Simulation summary

Crystal & Symmetry & Functional & G_iso [GPa] & Aggregate Young's modulus [GPa] & ν_iso & Elastic stiffness coefficient c11 [GPa] & Elastic stiffness coefficient c12 [GPa] & Elastic stiffness coefficient c13 [GPa] & experiment \\
\hline
tetragonal copper indium telluride & I-42d, tetragonal & optB86b-vdW & 18.7 & 49.5 & 0.321 & 61.6 & 39.2 & 38.2 & Young's modulus = 64 GPa (chalcopyrite, ultrasound), Poisson's ratio = 0.313 \\